crystal, space group, system, experiment, method, remark, result
Ga1 Te2 Y3, Immm, -, -, r²SCAN+rVV10, -, average net Bader charge per Y atom 1.66 e; average net Bader charge per Ga atom -2.05 e; average net Bader charge per Te atom -1.47 e
Be2 S1 Se1, Cmmm, -, -, PET-OMAD-S (machine-learned potential), -, formation energy -0.90 eV atom⁻¹
In3 La5 O1, Fmmm, -, -, r²SCAN+rVV10, -, DOS within ~0.4 eV of EF 0.839 states/eV per atom
Rh(Se2O5)(SeO4), Cc, -, -, r²SCAN shifted to the HSE06 gap, -, "calculated offset of the absorption onset above the band gap 0.01 eV; optical absorption edge at 10 μm⁻¹ (direct transitions only) 1.50 eV; absorption coefficient at 589 nm from direct transitions 4.2 per μm; ideal solar cell efficiency η (thickness L = 0.5 μm, direct absorption) 30.6 %"
Ag1 Ge1 La4 N1, Cmcm, -, -, r2SCAN, -, "abs. cross section per particle volume (small sphere in water, 400–700 nm) 19 μm²/μm³; abs. cross section per particle volume (small sphere in water, 700–1350 nm) 5.6 μm²/μm³"
Nb(110) on C-ended WC(0001) (tungsten carbide structure), -, -, -, r²SCAN+rVV10, this method failed its lab check, ideal work of separation 8.07 J m⁻²; work of adhesion (limited to the metal's work of cohesion) 4.96 J m⁻²; contact angle (CA) 0 °
O8 Rb1 V3, P21/m, -, -, r²SCAN with spin–orbit coupling, -, r²SCAN energy gap with spin-orbit interaction 2.31 eV
Cu5 Fe1 O13 Sc6, P-6m2, -, -, HSE06, -, calculated electronic band gap 2.10 eV
La1 Mg2 P2, P-3m1, -, -, r2SCAN, -, plasma energy ħω_p 3.51 eV; root-mean-square Fermi velocity 5.73 ×10⁵ m/s; interconnect figure of merit ρλ 23.2 ×10⁻¹⁶ Ω m²; lowest Drude plasma frequency 0.75 eV; plasma frequency along the direction where it is highest 4.26 eV; ρ × λ (best axis) 15.7 ×10⁻¹⁶ Ω m²
potassium oxopentachloromolybdate(V) (K2MoOCl5), Pnma, -, -, r²SCAN+U+rVV10, -, Mo NQCC (absolute value) 0.609 MHz; frequency of the uppermost Mo NQR line 0.166 MHz; electric field gradient Vzz at O -5.72 ×10²¹ V/m²; ηQ(O) 0.06; O NQCC (absolute value) 3.54 MHz; frequency of the uppermost O NQR line 1.06 MHz
thortveitite-type yttrium disilicate, -, "yttrium 3d core state, reference: yttrium, in space group 194", -, r2SCAN, -, VBM-referenced binding energy (BE) 155.32 eV; core-level shift -0.48 eV; initial-state contribution to the binding energy shift -3.31 eV; BE shift due to core-hole screening 2.83 eV
Ga1 Pd2 Zr1, Fm-3m, -, -, PBEsol, -, DOS within ~0.2 eV of EF 0.668 states/eV per atom; average electron speed at the Fermi level 3.854 10⁵ m/s
As3 Ga3 In1 Sb1, Pm, -, -, optPBE-vdW, -, bulk modulus B 49 GPa
Co1 Cr1 Mg1 O4, P4122, -, -, HSE06, -, calculated electronic band gap 3.88 eV
C2 Ta2 W1 Zr1, P3m1, on the lattice of Ta2NbWC2, -, PBEsol, -, ρλ product along [001] 36.09 10⁻¹⁶ Ω m²
zinc-blende indium arsenide, -, "In antisite on the As site (In_As), in the growth that favours it most", -, r²SCAN+rVV10 with HSE06 band edges, -, energy of formation for net charge +2 with the electron chemical potential at the VBM 1.40 eV; energy of formation for net charge +1 with the electron chemical potential at the VBM 1.45 eV; energy of formation for net charge 0 with the electron chemical potential at the VBM 1.79 eV; energy of formation for net charge -1 with the electron chemical potential at the VBM 2.44 eV; energy of formation for net charge -2 with the electron chemical potential at the VBM 3.61 eV
beta′-Mg9Si5, -, -, -, r2SCAN, -, DOS within ~0.4 eV of EF 0.067 states/eV per atom
Ti2Zn3In3, Pmmm, -, -, r2SCAN, -, Re(ε) at 633 nm 6.2; imaginary part of the relative permittivity at 633 nm 23
Sb6STe8, -, "neutral Te vacancy (site 2 of 3) in a sheet, 30-atom cell, from the pure elements", -, HSE06, doubtful: it includes the strain energy of another functional's geometry, formation energy E_f 1.04 eV
zirconium monogermanide (ZrGe), Fm-3m, -, -, OFR2, -, formation energy -0.83 eV atom⁻¹
Sr2Pt4AgSn3, P-4m2, -, -, r2SCAN, -, Fermi-level density of states 0.44 per eV per atom
Cr1 O12 V7, R3, -, -, r2SCAN, -, formation energy -2.62 eV atom⁻¹
mercury telluride (HgTe), P63/mmc, at 0.5 GPa, -, optPBE-vdW, doubtful, average electron speed at the Fermi level 2.580 10⁵ m/s
Ag2 Sc1, I4/mmm, -, -, "r²SCAN, harmonic", -, "lowest Γ-point optical phonon frequency (r2SCAN, negative if imaginary) 124 cm⁻¹; max. phonon frequency at q = 0 (r2SCAN, without NAC) 213 cm⁻¹; lowest cell-doubling phonon frequency (r2SCAN, negative if imaginary) 32 cm⁻¹; r2SCAN imaginary soft-mode frequency (most negative value, 0 if none) 0 cm⁻¹; max. phonon freq. (r2SCAN) 247 cm⁻¹; average phonon frequency ⟨ω⟩ calculated with r2SCAN 136 cm⁻¹"
In2 Sr8 Zn1, C2/m, -, -, r2SCAN, -, second-order elastic constant C44 17.7 GPa; second-order elastic constant C55 8.2 GPa; second-order elastic constant C66 17.3 GPa; second-order elastic constant C15 -2.7 GPa; second-order elastic constant C25 0.5 GPa; second-order elastic constant C35 -1.6 GPa
C7H6BNO3, P21/c, -, -, r²SCAN with spin–orbit coupling, -, r²SCAN energy gap with spin-orbit interaction 3.52 eV
Co2 Mg1 Y6, Immm, -, -, r2SCAN, -, average net Bader charge per Y atom 0.97 e; average net Bader charge per Mg atom -1.18 e; average net Bader charge per Co atom -2.33 e
Cr8 Mo1, I4/mmm, -, -, PBEsol, -, formation energy 0.04 eV atom⁻¹
B1 Ca6 H3 Mn8 Na2 O45 Si15, P1, -, -, r²SCAN+U, -, mass density 3.39 g/cc; energy above the convex hull of competing phases 35 meV atom⁻¹
Ba2 Ga1 Pd4 Sn3, P-4m2, -, -, r2SCAN, -, electric field gradient Vzz at Ba -1.36 ×10²¹ V/m²; ηQ(Ba) 0.14; Ba NQCC (absolute value) 7.74 MHz; frequency of the uppermost Ba NQR line 3.88 MHz; electric field gradient Vzz at Ga -0.23 ×10²¹ V/m²; ηQ(Ga) 0.00
V12MoAu3, Pmmm, -, -, r2SCAN, -, formation energy -0.09 eV atom⁻¹
B2 ScPt, -, -, volume = 17.48 Å³/atom (diffraction), r2SCAN, -, mean atomic volume 17.7 Å³/atom